Computed values

[r2SCAN meta-GGA] ScMnFe4 (space group F-43m): real part ε_1 of the complex permittivity for 633 nm light = -2.3, imaginary part of the dielectric constant at a wavelength of 633 nm = 23
[r2SCAN+U] ZnNiAlO4 (space group C2/c), T/K = 600: single-grain lattice thermal conductivity κ_l (a axis, 100 nm grain) = 8.0 W m⁻¹ K⁻¹, b-axis lattice thermal conductivity of a single 100 nm grain = 7.3 W m⁻¹ K⁻¹, c-axis κ_ph within one 100 nm crystallite = 7.7 W m⁻¹ K⁻¹
[PBEsol+D3(BJ)] NOIF4 (space group I4cm), under 1 GPa pressure (remark: doubtful): hole effective mass (harmonic mean over directions) = 5.359 m₀
[r2SCAN meta-GGA] ScFeCo4 (space group F-43m): normalized volume derivative of the magnetic moment, (V/M)(dM/dV) = 0.65, K = 165 GPa
[r2SCAN meta-GGA] Na4LiF5 (space group Immm), (103) surface plane: surface energy γ = 0.46 J m⁻²
[r2SCAN meta-GGA] silver chromium diselenide (space group P6_3/mmc): antiferromagnetic ordering temperature = 121 K, mean-field transition temperature T_MF = 208 K, T_CW = 179 K, spin wave (SW) bandwidth W_SW = 56 meV, fastest spin-wave speed = 2.9 km s⁻¹ [lab value: AgCrSe2 (R3m): Curie-Weiss temperature 75 K (from the magnetic susceptibility, on a single crystal)]
[r2SCAN+rVV10] C7H5CuN6S (space group P21/c): elastic constant C44 = 6.4 GPa, elastic constant C55 = 17.2 GPa, elastic constant C66 = 7.6 GPa, elastic constant C15 = -21.1 GPa, elastic constant C25 = -10.7 GPa, elastic constant C35 = -4.1 GPa
[r2SCAN meta-GGA] Pt5Ge (space group C2/m): lattice parameter a = 5.573 Å, unit-cell parameter b = 7.634 Å, cell parameter along the c axis = 8.697 Å, ρ_calc = 18.93 g cm⁻³, mean NN distance = 2.536 Å, angle β between the conventional lattice vectors a and c = 96.23 °